DFT results

compound  symmetry  system  functional  remark  calculated bandgap energy [eV]  expt.
potassium gallium bromide (KGa₃Br₈)  #12  -  DFT-HSE06  -  4.06  -
rubidium cadmium scandium telluride (RbCdScTe₃)  #63  -  DFT-HSE06  -  1.79  -
Pr(ClO₃)₃·2H₂O  #19  -  DFT-HSE06  4f levels left out  6.97  -
Fr2ZrAg2Po4  C222  -  r2SCAN+rVV10  -  1.37  -
sodium thallium strontium fluoride (NaTlSrF₆)  #163  -  DFT-HSE06  -  5.77  -
Sc2HfAs3  I4/mmm  -  DFT-r2SCAN  -  0.00  -
NiAs-type CuSn  -  +1% biaxial strain in the (0001) plane  MS-B86bl  -  0.00  -
cesium beryllium hafnium sulfide (Cs₂BeHfS₄)  #70  -  DFT-HSE06  -  3.89  -
LaB₄C₄  #187  -1.2% biaxial strain in the (0001) plane  MS1  -  0.00  -
Ca₂Ba₂Sb₂S  #139  -  DFT-HSE06  -  1.09  -
HgCd₄S₃Te₂  #160  +4.5% shear strain between [11-20] and [1-100]  DFT-r2SCAN  -  0.00  -
L12 SnPd₃  -  -  WC  -  0.00  -
In₅Sn intermetallic  #155  (10-10) slab, 9.9 Å film  DFT-HSE06  -  0.00  -
NaGdRu3Si2As  P4/nmm  -  DFT-r2SCAN  -  0.00  -
PuCuIn5  P4/mmm  -  DFT-r2SCAN  -  0.00  -
uranium nickel silicide (U₃Ni₄Si₄)  #71  -  DFT-r2SCAN  -  0.00  -
rubidium strontium tantalum oxide (RbSr₂TaO₅)  #71  -  r2SCAN+D3(BJ)-ATM  -  3.93  -
RaAmP₂O₈  #15  -  DFT-r2SCAN  -  0.59  -
SrIrPdGa₂ intermetallic  #119  -  DFT-r2SCAN  -  0.00  -
cubic Mn3Ga  Fm-3m  at 3 GPa  DFT-PBEsol  -  0.00  Mn3Ga (tetragonal DO22, I4/mmm) at ambient pressure: band gap 0 eV (a metal, no gap)
MnH₂S₂  #12  -  DFT-HSE06  -  0.96  -
M'-type TaYO₄  -  -  DFT-r2SCAN  -  4.59  optical gap 5.1 eV (at an unstated temperature, from absorption and luminescence, on a powder)
HgZnSe2  R3m  -  M06-SX  -  0.89  -
lanthanum copper magnesium sulfide (LaCuMg₂S₄)  #63  -  DFT-HSE06  -  2.03  -